Simulation summary

Mg5NiIn [P4/mmm], (001)-plane biaxial strain: +1.5%, cell clamped out of plane | LDA | D(E) averaged from about 0.2 eV below to about 0.2 eV above E_F: 0.409 states/eV per atom
BePb3Te3S [R3m], in the unit cell of BeHg3Te3S | HISS+SOC | D(E) averaged from about 0.2 eV below to about 0.2 eV above E_F: 0.195 states/eV per atom
ruthenium monosilicide [Cmcm], in the unit cell of PtSi | HSE06 | D(E) averaged from about 0.2 eV below to about 0.2 eV above E_F: 0.570 states/eV per atom | average v_F: 4.844 10⁵ m/s
TcCuF6 [R-3], +1.5% biaxial strain in the (0001) plane | PBEsol (remark: doubtful: the average over energy may be far from the value at the Fermi level itself, and can even change the other way) | D(E) averaged from about 0.2 eV below to about 0.2 eV above E_F: 1.548 states/eV per atom
Rb2In2PbSn [P4mm], under +3.6% shear between [001] and [110] | r²SCAN (remark: doubtful) | D(E) averaged from about 0.2 eV below to about 0.2 eV above E_F: 0.177 states/eV per atom
Mg3Cu2In [P4/mmm], (001)-plane biaxial strain: +1.5%, cell clamped out of plane | HSE06 | D(E) averaged from about 0.2 eV below to about 0.2 eV above E_F: 0.283 states/eV per atom
Zn3Cu [I4/mmm] | r²SCAN | D(E) averaged from about 0.2 eV below to about 0.2 eV above E_F: 0.212 states/eV per atom | average v_F: 11.90 10⁵ m/s
oP10-iron tetraboride, (001)-plane biaxial strain: +3%, cell clamped out of plane | M11-L | D(E) averaged from about 0.2 eV below to about 0.2 eV above E_F: 0.354 states/eV per atom
CuIn3(1 1 0) surface [P2_1/m], 10.6 Å thin film | r²SCAN+D4 (remark: doubtful) | D(E) averaged from about 0.2 eV below to about 0.2 eV above E_F: 0.364 states/eV per atom
PdSnF6 [R-3], +1.5% biaxial strain in the (0001) plane, other dimensions held | r²SCAN | D(E) averaged from about 0.2 eV below to about 0.2 eV above E_F: 0.847 states/eV per atom | energy relative to the unstrained structure: 0.266 meV/atom | average in-plane stress (tensile positive): 0.282 GPa
BaNiPb3 [I4mm] | vdW-DF-C09 | D(E) averaged from about 0.2 eV below to about 0.2 eV above E_F: 0.385 states/eV per atom
Ca2NiGa3Al4 [P-4m2] | r²SCAN | D(E) averaged from about 0.2 eV below to about 0.2 eV above E_F: 0.322 states/eV per atom
Mg3La [Pm-3m] | LDA | D(E) averaged from about 0.2 eV below to about 0.2 eV above E_F: 1.220 states/eV per atom | average v_F: 3.021 10⁵ m/s
Ta5NbCN2 [P3m1] | r²SCAN (remark: doubtful) | D(E) averaged from about 0.2 eV below to about 0.2 eV above E_F: 0.371 states/eV per atom
RuRh4(0 0 1) surface [I4/m], 5.7 Å thin film | rVV10 | D(E) averaged from about 0.2 eV below to about 0.2 eV above E_F: 1.515 states/eV per atom
L12 CrPt3 [Pm-3m], (110)-plane biaxial strain: -1.5% | BEEF-vdW | D(E) averaged from about 0.2 eV below to about 0.2 eV above E_F: 1.156 states/eV per atom | average v_F: 3.261 10⁵ m/s | DOS spin polarization near E_F: 55.07 % | maximum local spin moment: 2.709 Bohr magnetons; vs observed: unstrained CrPt3 (Pm-3m): ordered moment 2.88 μB (for Cr, polarized neutron diffraction)